Calculated properties

## CaInF$_5$ in C2/c
r2SCAN results
electron–LO-phonon coupling constant α$_e$: 4.94
electron-polaron binding energy E$_b$: 233 meV
e⁻ polaron eff. mass: 2.5 m0
hole polaron coupling constant (Froehlich alpha): 14.6
average LO phonon energy: 44 meV

## monoclinic Ga$_2$S$_3$, biaxially strained by +2.4% in the (001) plane
r2SCAN results
remark: doubtful: two programs disagree under PBEsol
average distance from each atom to its closest neighbor: 2.251 Å
distance from gallium to the closest atom in its first coordination shell: 2.210 Å

## PtGa$_2$ on top of AlSb(110)
r2SCAN with HSE06 band edges results
remark: this method failed a lab check: a barrier's change between two contacts on one III–V crystal; this method failed a lab check: a barrier's change between two nitrides or other such compounds on Si or Ge
φ$_{Bn}$: 0.899 eV
φ$_{Bp}$: 0.673 eV

## Ag$_2$Cu$_5$Al in I4/mmm
MACE-MPA-0 (machine-learned potential) results
softest optical mode frequency at q = 0 (negative if unstable): 58.63 cm^-1

## PrNiGe$_2$ in Cmcm
r2SCAN results
mass per unit volume: 7.61 g/cm^3
energy above the convex hull of competing phases: -37 meV atom⁻¹
DOS(E$_F$): 0.43 per eV per atom

## type-II clathrate Ge in Fd$\bar{3}$m, Li interstitial, optimal growth conditions for forming the defect
r2SCAN with HSE06 band edges results
defect formation energy at the valence band maximum (q = +1): -0.70 eV
defect formation energy at the valence band maximum (q = 0): 0.70 eV

## PuGa$_2$ in P6/mmm
r2SCAN results
formation enthalpy: -0.54 eV per atom
experimental value: formation enthalpy -189.9 kJ/mol (solution calorimetry)

## ZnFeF5 in P21/c
r2SCAN+U shifted to the HSE06 gap results
energy at which direct absorption first reaches 1 per micrometre: 4.90 eV
calculated energy difference ΔE (absorption onset minus band gap): 0.05 eV
energy at which direct absorption first reaches 10 per micrometre: 5.94 eV
direct contribution to the absorption coefficient at 589 nm: 0.00 per μm
ideal solar cell efficiency for a 0.5 μm thick absorber with direct absorption only: 0.0 %